Calculations on monoclinic SrAgBiSe3 [P2_1/m, monoclinic] with r2SCAN+rVV10 yield a calculated smallest direct band-gap energy Eg,dir of 1.26 eV and a calculated fundamental gap including spin–orbit effects of 0.60 eV.
With r²SCAN, we obtain for Ni3InTe2 [I4/mmm] an avg. Im ε_inter for λ from 800 to 2500 nm of 27.
With PET-OMat-S (machine-learned potential), we obtain for tetragonal Ga4SiGeTe2 [I-4, tetragonal] a G_Hill of 27.49 GPa, a Young's modulus (Voigt–Reuss–Hill average) of 68.29 GPa, a max. Γ phonon freq. (computed cell) of 365.6 cm-1, an E_mix (ref. Ga2SiTe and Ga2GeTe, both I-42d) of 1.112 meV per atom, a Poisson's ratio from the Hill-averaged bulk and shear moduli of 0.242 and a polycrystalline P-wave velocity of 4.085 km/s.
Calculations on monoclinic KLa2NbO6 [C2/m, monoclinic] with GGA-PBEsol yield a lowest Γ-point phonon frequency excluding acoustic modes (imaginary reported as negative) of 93.51 cm-1.
With DFT-LDA, we obtain for monoclinic HgAlInS2Te2 [C2, monoclinic] an electron effective mass of 0.13 m0.
With r²SCAN, we obtain for Mg8CuAu2 [Immm] a hyperbolic bandwidth of 0.00 eV and an avg. Im ε_inter for λ from 800 to 2500 nm of 42.
Calculations on hexagonal Pd6Sb2P [P-62m, hexagonal] with r²SCAN yield a mean Pd Bader volume of 16.5 Å^3, a mean Sb Bader volume of 18.6 Å^3 and a mean P Bader volume of 13.0 Å^3.
With r2SCAN+rVV10 with HSE06 band edges, we obtain for the point defect Sb_Se in rhombohedral Mg2P2Se6 [R-3, rhombohedral] (under the most favorable growth conditions for the defect) an energy of formation for net charge +2 with the electron chemical potential at the VBM of 0.85 eV, an energy of formation for net charge 0 with the electron chemical potential at the VBM of 2.03 eV and an energy of formation for net charge -1 with the electron chemical potential at the VBM of 3.49 eV.
Calculations on CaAu2Al2 [P4/nmm] with r²SCAN yield a C11 of 132 GPa, a C12 of 51.8 GPa, a C13 of 77.2 GPa, a C33 of 134 GPa, a C44 of 30.8 GPa and a C66 of 24.6 GPa.
Calculations on triclinic C20H13Br2P [P-1, triclinic] with r2SCAN+rVV10 yield a mean net atomic charge of C from Bader analysis of -0.12 e, a mean net atomic charge of H from Bader analysis of 0.06 e, a mean net atomic charge of P from Bader analysis of 1.71 e and a mean net atomic charge of Br from Bader analysis of -0.09 e.
With r2SCAN+rVV10, we obtain for orthorhombic Ba3GeI2 [Fddd, orthorhombic] an average volume per atom of 43.4 Å³ per atom. As measured, it has a volume of 43.70 Å³/atom (diffraction).
Calculations on monoclinic MgCr3O(PO4)3 [P2_1/m, monoclinic] with r2SCAN+U yield an electron effective mass of 3.70 m0.
With Boltzmann transport at a constant relaxation time (r2SCAN's bands fitted to HSE06's, with spin-orbit coupling), we obtain for trigonal CdSe [P3_221, trigonal] a power factor S²σ at optimal electron doping at 600 K for a relaxation time of 10 fs of 3.7 μW/(cm K²), a best-axis power factor S²σ at optimal electron doping at 600 K for a relaxation time of 10 fs of 3.8 μW/(cm K²), a peak thermoelectric power factor (PF) for holes at 600 K with a constant relaxation time of 10 fs of 49.7 μW/(cm K²), a (S²σ)_max for hole doping along the highest-PF axis (CRTA, τ = 10 fs, T = 600 K) of 69.3 μW/(cm K²), a m*_cond (p = 10²¹ cm⁻³, T = 600 K) of 1.00 m0 and a thermoelectric power for 10²¹ holes/cm³ at 600 K assuming a constant relaxation time of 132.4 μV/K.
With r2SCAN+rVV10, we obtain for monoclinic IrTeSe4 [C2/m, monoclinic] an ε″ (interband, 3 eV) of 16 and an ε″ (interband, 5 eV) of 7.1.
With r²SCAN, we obtain for Hf2PdSi2 [Immm] an average volume per atom of 16.5 Å³ per atom.
With r²SCAN, we obtain for Sr2Mo2N5 [Pmm2] a C11 of 236 GPa, a C12 of 66.5 GPa, a C13 of 87.9 GPa, a C22 of 168 GPa, a C23 of 65.0 GPa and a C33 of 95.1 GPa.
With r²SCAN, we obtain for tetragonal HfZrTiZn [P4mm, tetragonal] (remark: metallic, and in good metals electrons carry most of the heat) a B/G of 2.02, a longitudinal elastic wave velocity (vl) of 4.64 km/s, a S-wave velocity VS of 2.53 km/s, a vm of 2.83 km/s, a ΘD of 314 K and a minimum lattice contribution to the thermal conductivity of 0.75 W/m·K.
Calculations on tetragonal Zr4PtAl [I422, tetragonal] with r²SCAN yield a K0 of 125 GPa.
Calculations on triclinic Au2Sb3Xe2F19 [P-1, triclinic] with r2SCAN+rVV10 shifted to the HSE06 gap yield a n(589 nm) at 48° from c of 0.00, an index of refraction at 589 nm along a principal axis tilted 40° from a of 1.58 and an index of refraction at 42° to the b-axis for a wavelength of 589 nm of 1.86.
Calculations on RhPO4 [Imma] with r2SCAN with spin–orbit coupling (remark: The undoped crystal's own electrons and holes change the coefficient by 10 μV/K or more up to 10¹⁸ per cm³ at 900 K, and the second set's often at heavier doping and lower temperature too. Those values hang on the gap, and on giving electrons and holes the same relaxation time. r2SCAN usually makes a gap too narrow. HSE06 gives these bands a gap of 3.14 eV) yield a Seebeck coefficient S of the undoped material at 900 K of -675 μV/K.
With PBE0, we obtain for the (Si_Al + Zr_Al) complex in 2H-AlN a double donor level (2+/+) above Ev of 4.28 eV and a donor level (+/0) above Ev of 5.11 eV.
Calculations on Mg on In's site in InSbO4 [P21/c] (in the growth that favours it most) with r2SCAN with HSE06 band edges (remark: further charges may be stable) yield an energy of formation for net charge +1 with the electron chemical potential at the VBM of 2.43 eV, an energy of formation for net charge 0 with the electron chemical potential at the VBM of 1.88 eV and an energy of formation for net charge -1 with the electron chemical potential at the VBM of 2.85 eV.
With r2SCAN with HSE06 band edges, we obtain for F vacancy in CsAu2F7 [C2/c] (site 8f at 0.13 0.03 0.05) a donor level (+/0) above Ev of 1.71 eV, a donor level (+/0) below Ec of 2.30 eV, an acceptor level (0/-) above Ev of 3.16 eV and an acceptor level (0/-) below Ec of 0.85 eV.
With r²SCAN, we obtain for orthorhombic Na3NbS4 [Fdd2, orthorhombic] an average volume per atom of 23.9 Å³ per atom.